Calculations on HgNd₂O₄ (space group C2/m, no. 12) (element: O, site: O4) with the Bethe-Salpeter equation for an X-ray absorption spectrum (on r2SCAN's bands) (remark: at one of O's 4 sites) yield a σ_abs at the first O K-edge XAS peak (BSE) of 2.03 Mb. Calculations on Ga₂Cu₂Zr (space group I4/mmm, no. 139) with r²SCAN yield a ρλ along the worst axis of 13.7 ×10⁻¹⁶ Ω m². Calculations on barium stannate (BaSnO₃) (space group R3̄, no. 148) (pressure: 10 GPa) with LDA yield a theoretical direct band gap of 3.406 eV. Measurements on BaSnO3 (cubic perovskite, Pm-3m) at ambient pressure find a smallest direct gap of 3.1 eV (single crystal, optical transmission). Calculations on GeAt₂ (space group P3̄m1, no. 164) with r2SCAN+rVV10 yield a basal-plane hole effective mass of 0.78 m_0 and a hole effective mass along c of 0.84 m_0. With r2SCAN+rVV10, we obtain for Fm-3m Co2MnSi(110) on Fm-3m Ir(110) an interfacial work of separation of 5.25 J/m2, a shortest interatomic distance across the interface of 2.45 angstrom and a work function difference (Co₂MnSi minus Ir) of -0.308 eV. With r2SCAN+U, we obtain for V₂TiO₆ (space group C2/m, no. 12) (remark: has imaginary modes; without LO-TO splitting) an ω_max(Γ) of 964 cm⁻¹. Calculations on TiAg3Zn12 (space group P4/mmm) with r²SCAN yield a C_abs/V of a small sphere in water (400–700 nm) of 11 μm²/μm³ and a C_abs/V of a small sphere in water (700–1350 nm) of 2.8 μm²/μm³. With r²SCAN, we obtain for CuSc₃O₆ (space group P1̄, no. 2) (remark: doubtful) an εs of 18.1. With MACE-MPA-0 (machine-learned potential), we obtain for PbRhSc (space group Pnma, no. 62) an average volume per atom of 20.9 Å3/atom. With r²SCAN, we obtain for CrV₄Ti (space group P4/mmm, no. 123) a bare conduction-electron plasma energy Ep of 3.76 eV, a smallest principal Drude plasma energy ħω_p of 2.72 eV, a position of the lowest plasmon resonance of 9.84 eV, a solar absorptivity of the opaque material of 41 %, a visible transmittance T_vis at a film thickness of 10 nm of 19 % and a hyperbolic bandwidth of 0.00 eV. Calculations on BaCaMgAu2 (space group I-4m2) with r²SCAN yield an elastic shear modulus of 13.2 GPa, an E-modulus of 35.8 GPa, a Poisson's ratio ν of 0.36, a crystallographic density Dx of 7.05 g cm⁻³, a hydrostatic bulk modulus of 42.3 GPa and a universal elastic anisotropy index of 0.52. With r²SCAN, we obtain for PtIr₃Zr₂Si₄ (space group P4̄m2, no. 115) a C_abs/V of a small sphere in water (400–700 nm) of 14 μm²/μm³ and a C_abs/V of a small sphere in water (700–1350 nm) of 4.5 μm²/μm³.